DFT results

Sr-Mg-In compound SrMg9In3 (C2/m)
functional: DFT (r2SCAN)
energy above the convex hull: 32 meV/atom
cohesive energy per atom: 2.02 eV/atom
density of states at the Fermi energy: 0.36 per eV per atom
band-structure Sommerfeld coefficient γ_band: 10.9 mJ/(mol K²)
theoretical density: 3.40 g cm⁻³

Nb-Pt compound NbPt8 (I4/mmm)
functional: DFT (r2SCAN)
energy above the convex hull: 0.0 meV/atom
cohesive energy per atom: 6.18 eV/atom
density of states at the Fermi energy: 0.87 per eV per atom
band-structure Sommerfeld coefficient γ_band: 18.45 mJ/(mol K²)
theoretical density: 19.78 g cm⁻³
formation enthalpy with spin-orbit coupling: -0.394 eV/atom

Nb6CP2 (C2/m)
functional: DFT (r2SCAN)
energy above the convex hull: 14 meV/atom
cohesive energy per atom: 6.69 eV/atom
density of states at the Fermi energy: 0.41 per eV per atom
band-structure Sommerfeld coefficient γ_band: 8.73 mJ/(mol K²)
theoretical density: 7.67 g cm⁻³

Sr4CuSn8 (Pmm2)
functional: DFT (r2SCAN)
energy above the convex hull: 116 meV/atom
cohesive energy per atom: 3.30 eV/atom
density of states at the Fermi energy: 0.52 per eV per atom
band-structure Sommerfeld coefficient γ_band: 15.9 mJ/(mol K²)
theoretical density: 5.66 g cm⁻³
formation enthalpy with spin-orbit coupling: -0.448 eV/atom

CrSb2O2Se3 (I4/mmm)
functional: DFT (r2SCAN)
energy above the convex hull: 373 meV/atom
cohesive energy per atom: 3.42 eV/atom
density of states at the Fermi energy: 0.48 per eV per atom
band-structure Sommerfeld coefficient γ_band: 9.12 mJ/(mol K²)
theoretical density: 6.54 g cm⁻³
formation enthalpy with spin-orbit coupling: -0.681 eV/atom

PrRh2Si2 (praseodymium rhodium silicide) (I4/mmm)
functional: DFT (r2SCAN)
energy above the convex hull: 0.0 meV/atom
density of states at the Fermi energy: 0.51 per eV per atom
band-structure Sommerfeld coefficient γ_band: 6.05 mJ/(mol K²)
theoretical density: 7.79 g cm⁻³
experimental value: Sommerfeld coefficient 18 mJ/(mol K²) (roughly, in the antiferromagnetic state, by relaxation calorimetry, on a single crystal)

Ru-Fe-Ga compound Ru2FeGa (P4/mmm)
functional: DFT (r2SCAN)
energy above the convex hull: 50 meV/atom
cohesive energy per atom: 5.20 eV/atom
density of states at the Fermi energy: 0.80 per eV per atom
band-structure Sommerfeld coefficient γ_band: 7.52 mJ/(mol K²)
theoretical density: 10.27 g cm⁻³

CoNi2 (C2/c)
functional: DFT (r2SCAN)
energy above the convex hull: 17 meV/atom
cohesive energy per atom: 4.68 eV/atom
density of states at the Fermi energy: 0.87 per eV per atom
band-structure Sommerfeld coefficient γ_band: 6.15 mJ/(mol K²)
theoretical density: 9.23 g cm⁻³

Sr-Y-Mg-Ni compound SrYMg2Ni8 (R3m)
functional: DFT (r2SCAN)
energy above the convex hull: 67 meV/atom
cohesive energy per atom: 4.04 eV/atom
density of states at the Fermi energy: 0.83 per eV per atom
band-structure Sommerfeld coefficient γ_band: 23.5 mJ/(mol K²)
theoretical density: 6.68 g cm⁻³

Ba-Y-Zn compound Ba3YZn4 (P4/mmm)
functional: DFT (r2SCAN)
energy above the convex hull: 86 meV/atom
cohesive energy per atom: 2.21 eV/atom
density of states at the Fermi energy: 0.62 per eV per atom
band-structure Sommerfeld coefficient γ_band: 11.68 mJ/(mol K²)
theoretical density: 5.20 g cm⁻³

Cu5Zn2 (C2/c)
functional: DFT (r2SCAN)
energy above the convex hull: 8 meV/atom
cohesive energy per atom: 3.27 eV/atom
density of states at the Fermi energy: 0.24 per eV per atom
band-structure Sommerfeld coefficient γ_band: 4.06 mJ/(mol K²)
theoretical density: 8.88 g cm⁻³

Pd5BiSb (palladium bismuth antimonide) (P4/mmm)
functional: DFT (r2SCAN)
energy above the convex hull: 46 meV/atom
cohesive energy per atom: 3.93 eV/atom
density of states at the Fermi energy: 0.69 per eV per atom
band-structure Sommerfeld coefficient γ_band: 11.48 mJ/(mol K²)
theoretical density: 11.3 g cm⁻³
formation enthalpy with spin-orbit coupling: -0.279 eV/atom

PdGeBi (C2/m)
functional: DFT (r2SCAN)
energy above the convex hull: 110 meV/atom
cohesive energy per atom: 3.59 eV/atom
density of states at the Fermi energy: 0.34 per eV per atom
band-structure Sommerfeld coefficient γ_band: 2.43 mJ/(mol K²)
theoretical density: 9.59 g cm⁻³
formation enthalpy with spin-orbit coupling: -0.149 eV/atom

Sc-Ni-Al compound Sc12Ni5Al (Immm)
functional: DFT (r2SCAN)
energy above the convex hull: 4 meV/atom
cohesive energy per atom: 4.52 eV/atom
density of states at the Fermi energy: 0.93 per eV per atom
band-structure Sommerfeld coefficient γ_band: 39.4 mJ/(mol K²)
theoretical density: 4.08 g cm⁻³

MgNb3Fe8 (R3m)
functional: DFT (r2SCAN)
energy above the convex hull: 23 meV/atom
cohesive energy per atom: 4.86 eV/atom
density of states at the Fermi energy: 0.82 per eV per atom
band-structure Sommerfeld coefficient γ_band: 23.0 mJ/(mol K²)
theoretical density: 7.63 g cm⁻³

Ta5P3 (Pnma)
functional: DFT (r2SCAN)
energy above the convex hull: 32 meV/atom
cohesive energy per atom: 7.08 eV/atom
density of states at the Fermi energy: 0.47 per eV per atom
band-structure Sommerfeld coefficient γ_band: 8.88 mJ/(mol K²)
theoretical density: 13.35 g cm⁻³
formation enthalpy with spin-orbit coupling: -0.841 eV/atom

Hf6RuSi2 (P-62m)
functional: DFT (r2SCAN)
energy above the convex hull: 161 meV/atom
cohesive energy per atom: 6.54 eV/atom
density of states at the Fermi energy: 1.00 per eV per atom
band-structure Sommerfeld coefficient γ_band: 21.24 mJ/(mol K²)
theoretical density: 11.94 g cm⁻³
formation enthalpy with spin-orbit coupling: -0.562 eV/atom

TaIr2 (Cmmm)
functional: DFT (r2SCAN)
energy above the convex hull: 0.0 meV/atom
cohesive energy per atom: 8.12 eV/atom
density of states at the Fermi energy: 0.42 per eV per atom
band-structure Sommerfeld coefficient γ_band: 2.94 mJ/(mol K²)
theoretical density: 20.57 g cm⁻³
formation enthalpy with spin-orbit coupling: -0.726 eV/atom

Nb-V-Pd compound NbVPd2 (P4/mmm)
functional: DFT (r2SCAN)
energy above the convex hull: 96 meV/atom
cohesive energy per atom: 5.07 eV/atom
density of states at the Fermi energy: 1.03 per eV per atom
band-structure Sommerfeld coefficient γ_band: 9.68 mJ/(mol K²)
theoretical density: 9.76 g cm⁻³

Pt-Cu-Ag compound Pt2CuAg (R3m)
functional: DFT (r2SCAN)
energy above the convex hull: 8 meV/atom
cohesive energy per atom: 4.66 eV/atom
density of states at the Fermi energy: 0.39 per eV per atom
band-structure Sommerfeld coefficient γ_band: 3.68 mJ/(mol K²)
theoretical density: 15.7 g cm⁻³
formation enthalpy with spin-orbit coupling: -0.113 eV/atom

Y2Cu2P3 (C2/m)
functional: DFT (r2SCAN)
energy above the convex hull: 35 meV/atom
cohesive energy per atom: 4.84 eV/atom
density of states at the Fermi energy: 0.05 per eV per atom
band-structure Sommerfeld coefficient γ_band: 0.77 mJ/(mol K²)
theoretical density: 5.26 g cm⁻³

La-Rh-Au compound La3Rh7Au2 (R-3m)
functional: DFT (r2SCAN)
energy above the convex hull: 0.0 meV/atom
cohesive energy per atom: 5.34 eV/atom
density of states at the Fermi energy: 0.61 per eV per atom
band-structure Sommerfeld coefficient γ_band: 17.4 mJ/(mol K²)
theoretical density: 11.34 g cm⁻³
formation enthalpy with spin-orbit coupling: -0.616 eV/atom

Sr3Mg3In8 (Immm)
functional: DFT (r2SCAN)
energy above the convex hull: 13 meV/atom
cohesive energy per atom: 2.56 eV/atom
density of states at the Fermi energy: 0.32 per eV per atom
band-structure Sommerfeld coefficient γ_band: 10.5 mJ/(mol K²)
theoretical density: 5.43 g cm⁻³

Co-Ni-Pt compound CoNi3Pt4 (I4/mmm)
functional: DFT (r2SCAN)
energy above the convex hull: 2 meV/atom
cohesive energy per atom: 5.31 eV/atom
density of states at the Fermi energy: 1.00 per eV per atom
band-structure Sommerfeld coefficient γ_band: 18.80 mJ/(mol K²)
theoretical density: 15.96 g cm⁻³
formation enthalpy with spin-orbit coupling: -0.126 eV/atom